## C10H10Br6N2O2U (space group P-1)
r2SCAN+rVV10 results
B/G: 2.78
longitudinal wave speed cL: 2.46 km s⁻¹
transverse sound velocity: 1.21 km s⁻¹
Debye sound velocity vD: 1.36 km s⁻¹
Debye characteristic temperature: 163 K
theoretical minimum κL: 0.44 W/(m K)

## C12H24Cl2CuN4O18Sr2 (space group P-1)
r2SCAN+rVV10 results
B/G: 2.31
longitudinal wave speed cL: 4.07 km s⁻¹
transverse sound velocity: 2.13 km s⁻¹
Debye sound velocity vD: 2.39 km s⁻¹
Debye characteristic temperature: 329 K
theoretical minimum κL: 0.99 W/(m K)

## MnGa2Cl8 (space group Pc)
r2SCAN+U+rVV10 results
B/G: 1.71
longitudinal wave speed cL: 3.04 km s⁻¹
transverse sound velocity: 1.74 km s⁻¹
Debye sound velocity vD: 1.94 km s⁻¹
Debye characteristic temperature: 196 K
theoretical minimum κL: 0.42 W/(m K)

## Y4SiAsSe2 (space group P2/m)
r²SCAN results
remark: metallic, and in good metals electrons carry most of the heat
B/G: 1.48
longitudinal wave speed cL: 5.29 km s⁻¹
transverse sound velocity: 3.16 km s⁻¹
Debye sound velocity vD: 3.49 km s⁻¹
Debye characteristic temperature: 358 K
theoretical minimum κL: 0.76 W/(m K)

## ZrNi4Zn8 (space group I4/mmm)
r²SCAN results
remark: metallic, and in good metals electrons carry most of the heat
B/G: 2.18
longitudinal wave speed cL: 5.22 km s⁻¹
transverse sound velocity: 2.78 km s⁻¹
Debye sound velocity vD: 3.11 km s⁻¹
Debye characteristic temperature: 391 K
theoretical minimum κL: 1.1 W/(m K)

## SrNiBN (space group P4/nmm)
r²SCAN results
remark: metallic, and in good metals electrons carry most of the heat
B/G: 1.82
longitudinal wave speed cL: 6.07 km s⁻¹
transverse sound velocity: 3.41 km s⁻¹
Debye sound velocity vD: 3.80 km s⁻¹
Debye characteristic temperature: 479 K
theoretical minimum κL: 1.3 W/(m K)

## HoCoIn5 (space group P4/mmm)
r²SCAN results
remark: metallic, and in good metals electrons carry most of the heat
B/G: 1.93
longitudinal wave speed cL: 3.90 km s⁻¹
transverse sound velocity: 2.16 km s⁻¹
Debye sound velocity vD: 2.41 km s⁻¹
Debye characteristic temperature: 257 K
theoretical minimum κL: 0.59 W/(m K)

## CaHfRh2 (space group P4/mmm)
r²SCAN results
remark: metallic, and in good metals electrons carry most of the heat
B/G: 2.34
longitudinal wave speed cL: 4.33 km s⁻¹
transverse sound velocity: 2.26 km s⁻¹
Debye sound velocity vD: 2.53 km s⁻¹
Debye characteristic temperature: 284 K
theoretical minimum κL: 0.70 W/(m K)

## CsTmCdTe3 (space group Cmcm)
r2SCAN+rVV10 results
B/G: 1.49
longitudinal wave speed cL: 2.66 km s⁻¹
transverse sound velocity: 1.58 km s⁻¹
Debye sound velocity vD: 1.75 km s⁻¹
Debye characteristic temperature: 158 K
theoretical minimum κL: 0.30 W/(m K)

## SrIr4Ga2Ge4 (space group I-42m)
r²SCAN results
B/G: 1.72
longitudinal wave speed cL: 5.01 km s⁻¹
transverse sound velocity: 2.87 km s⁻¹
Debye sound velocity vD: 3.19 km s⁻¹
Debye characteristic temperature: 361 K
theoretical minimum κL: 0.87 W/(m K)

## C14H28Co3N6O20P4 (space group P-1)
r2SCAN+rVV10 results
B/G: 1.97
longitudinal wave speed cL: 4.63 km s⁻¹
transverse sound velocity: 2.54 km s⁻¹
Debye sound velocity vD: 2.84 km s⁻¹
Debye characteristic temperature: 406 K
theoretical minimum κL: 1.2 W/(m K)

## FePd2Ag (space group P4/mmm)
r²SCAN results
remark: metallic, and in good metals electrons carry most of the heat
B/G: 2.96
longitudinal wave speed cL: 4.58 km s⁻¹
transverse sound velocity: 2.21 km s⁻¹
Debye sound velocity vD: 2.48 km s⁻¹
Debye characteristic temperature: 299 K
theoretical minimum κL: 0.82 W/(m K)

## HfVFe4 (space group F-43m)
r²SCAN results
remark: metallic, and in good metals electrons carry most of the heat
B/G: 1.87
longitudinal wave speed cL: 5.28 km s⁻¹
transverse sound velocity: 2.95 km s⁻¹
Debye sound velocity vD: 3.28 km s⁻¹
Debye characteristic temperature: 409 K
theoretical minimum κL: 1.1 W/(m K)

## BiSbTe3 (space group R3m)
r2SCAN+rVV10 results
B/G: 1.57
longitudinal wave speed cL: 2.82 km s⁻¹
transverse sound velocity: 1.66 km s⁻¹
Debye sound velocity vD: 1.84 km s⁻¹
Debye characteristic temperature: 169 K
theoretical minimum κL: 0.33 W/(m K)

## NbFeSb (niobium iron antimonide) (space group F-43m)
r²SCAN results
B/G: 2.01
longitudinal wave speed cL: 5.87 km s⁻¹
transverse sound velocity: 3.21 km s⁻¹
Debye sound velocity vD: 3.58 km s⁻¹
Debye characteristic temperature: 412 K
theoretical minimum κL: 1.0 W/(m K)
experimental value: mean speed of sound 3.473 km/s (polycrystal, 300 K, ultrasonic pulse-echo), Debye temperature 375 K (polycrystal, calorimetric, C/T vs T² fit below 11 K)

## CaLaFeSbO6 (space group P1)
r2SCAN+U results
B/G: 2.53
longitudinal wave speed cL: 6.14 km s⁻¹
transverse sound velocity: 3.12 km s⁻¹
Debye sound velocity vD: 3.50 km s⁻¹
Debye characteristic temperature: 447 K
theoretical minimum κL: 1.3 W/(m K)

## MnInCr4S8 (space group F-43m)
r²SCAN results
remark: metallic, and in good metals electrons carry most of the heat
B/G: 2.44
longitudinal wave speed cL: 5.70 km s⁻¹
transverse sound velocity: 2.94 km s⁻¹
Debye sound velocity vD: 3.29 km s⁻¹
Debye characteristic temperature: 367 K
theoretical minimum κL: 0.90 W/(m K)

## LaZnF5 (space group C2/c)
r²SCAN results
B/G: 3.31
longitudinal wave speed cL: 5.13 km s⁻¹
transverse sound velocity: 2.38 km s⁻¹
Debye sound velocity vD: 2.68 km s⁻¹
Debye characteristic temperature: 315 K
theoretical minimum κL: 0.86 W/(m K)

## La3Rh2Zn (space group P4/mmm)
r²SCAN results
remark: metallic, and in good metals electrons carry most of the heat
B/G: 6.39
longitudinal wave speed cL: 3.30 km s⁻¹
transverse sound velocity: 1.19 km s⁻¹
Debye sound velocity vD: 1.35 km s⁻¹
Debye characteristic temperature: 139 K
theoretical minimum κL: 0.38 W/(m K)

## Ba4ZnSi3 (space group Pmm2)
r²SCAN results
remark: metallic, and in good metals electrons carry most of the heat
B/G: 1.60
longitudinal wave speed cL: 3.40 km s⁻¹
transverse sound velocity: 1.98 km s⁻¹
Debye sound velocity vD: 2.20 km s⁻¹
Debye characteristic temperature: 204 K
theoretical minimum κL: 0.40 W/(m K)

## Hf2Fe3Sn (space group P63/mmc)
r²SCAN results
remark: metallic, and in good metals electrons carry most of the heat
B/G: 1.81
longitudinal wave speed cL: 4.56 km s⁻¹
transverse sound velocity: 2.57 km s⁻¹
Debye sound velocity vD: 2.86 km s⁻¹
Debye characteristic temperature: 338 K
theoretical minimum κL: 0.85 W/(m K)

## MgMnSnS4 (space group Imma)
r²SCAN results
B/G: 2.52
longitudinal wave speed cL: 5.37 km s⁻¹
transverse sound velocity: 2.74 km s⁻¹
Debye sound velocity vD: 3.07 km s⁻¹
Debye characteristic temperature: 328 K
theoretical minimum κL: 0.78 W/(m K)

## NaTiSe2 (space group R-3m)
r²SCAN results
B/G: 1.53
longitudinal wave speed cL: 4.65 km s⁻¹
transverse sound velocity: 2.75 km s⁻¹
Debye sound velocity vD: 3.04 km s⁻¹
Debye characteristic temperature: 327 K
theoretical minimum κL: 0.74 W/(m K)

## VMn2Al5 (space group I4/mmm)
r²SCAN results
remark: metallic, and in good metals electrons carry most of the heat
B/G: 1.14
longitudinal wave speed cL: 7.34 km s⁻¹
transverse sound velocity: 4.67 km s⁻¹
Debye sound velocity vD: 5.14 km s⁻¹
Debye characteristic temperature: 634 K
theoretical minimum κL: 1.6 W/(m K)

## Y4ZnSi3 (space group Pmm2)
r²SCAN results
remark: metallic, and in good metals electrons carry most of the heat
B/G: 1.40
longitudinal wave speed cL: 5.92 km s⁻¹
transverse sound velocity: 3.58 km s⁻¹
Debye sound velocity vD: 3.96 km s⁻¹
Debye characteristic temperature: 418 K
theoretical minimum κL: 0.92 W/(m K)

## ScNiZn2 (space group Cmcm)
r²SCAN results
remark: metallic, and in good metals electrons carry most of the heat
B/G: 3.40
longitudinal wave speed cL: 4.84 km s⁻¹
transverse sound velocity: 2.22 km s⁻¹
Debye sound velocity vD: 2.51 km s⁻¹
Debye characteristic temperature: 302 K
theoretical minimum κL: 0.85 W/(m K)

## PdAu2F8 (space group P2_1/c)
r²SCAN results
B/G: 1.93
longitudinal wave speed cL: 2.65 km s⁻¹
transverse sound velocity: 1.47 km s⁻¹
Debye sound velocity vD: 1.63 km s⁻¹
Debye characteristic temperature: 200 K
theoretical minimum κL: 0.53 W/(m K)

## La2YIr2 (space group P4/mbm)
r²SCAN results
remark: metallic, and in good metals electrons carry most of the heat
B/G: 4.23
longitudinal wave speed cL: 3.25 km s⁻¹
transverse sound velocity: 1.38 km s⁻¹
Debye sound velocity vD: 1.55 km s⁻¹
Debye characteristic temperature: 158 K
theoretical minimum κL: 0.39 W/(m K)

## PtSO4 (space group P42/m)
r²SCAN results
B/G: 2.09
longitudinal wave speed cL: 3.23 km s⁻¹
transverse sound velocity: 1.75 km s⁻¹
Debye sound velocity vD: 1.95 km s⁻¹
Debye characteristic temperature: 242 K
theoretical minimum κL: 0.65 W/(m K)

## Sr2Rh5Ge4 (space group Fmmm)
r²SCAN results
remark: metallic, and in good metals electrons carry most of the heat
B/G: 2.13
longitudinal wave speed cL: 4.88 km s⁻¹
transverse sound velocity: 2.62 km s⁻¹
Debye sound velocity vD: 2.93 km s⁻¹
Debye characteristic temperature: 327 K
theoretical minimum κL: 0.79 W/(m K)

## La3Si2O7Cl3 (space group P2_1)
r²SCAN results
B/G: 1.91
longitudinal wave speed cL: 5.56 km s⁻¹
transverse sound velocity: 3.09 km s⁻¹
Debye sound velocity vD: 3.44 km s⁻¹
Debye characteristic temperature: 403 K
theoretical minimum κL: 1.0 W/(m K)

## Ba3AlN3 (space group P63/m)
r²SCAN results
B/G: 1.96
longitudinal wave speed cL: 3.38 km s⁻¹
transverse sound velocity: 1.86 km s⁻¹
Debye sound velocity vD: 2.07 km s⁻¹
Debye characteristic temperature: 216 K
theoretical minimum κL: 0.49 W/(m K)